First-principles data

When zincblende ZnSe (F-43m) (at a pressure of 0.5 GPa) is calculated with N12-SX, the V/N is 22.7 Å³/atom. Experimentally, ZnSe (F-43m) at ambient pressure has a volume of 22.55 Å³/atom (diffraction).
We ran r2SCAN+U on V2KRb2F7 (I4/mmm) and found that its me* is 0.57 mₑ.
When ScCoSr3O6 (R-3c) is calculated with r2SCAN+U, the formation energy is -2.94 eV per atom.
We ran DFT (r2SCAN) on In3AuLa2 (Pmm2) and found that its second-order elastic constant C44 is 41.3 GPa, its second-order elastic constant C55 is 39.6 GPa and its second-order elastic constant C66 is 40.7 GPa.